Simulation summary

Task: estimate the HSEsol result for beta-FeB [Pnma].
Answer: spin moment of Fe 2.87 μB
In the lab, it shows an ordered moment of 1.1 μB (for Fe, 4 K, magnetisation).

Task: estimate the PBE0 result for FeGe(OH)₆ [P1].
Answer: spin moment of Fe 3.53 μB

Task: estimate the BLYP result for D03 Fe₃Ga.
Answer: spin moment of Fe 2.43 μB
Experimentally, it has an ordered moment of 2.18 μB (for Fe, 298 K, site D).

Task: estimate the PBE+D3 result for berthierite (FeSb2S4) [Pnma].
Answer: spin moment of Fe 0.00 μB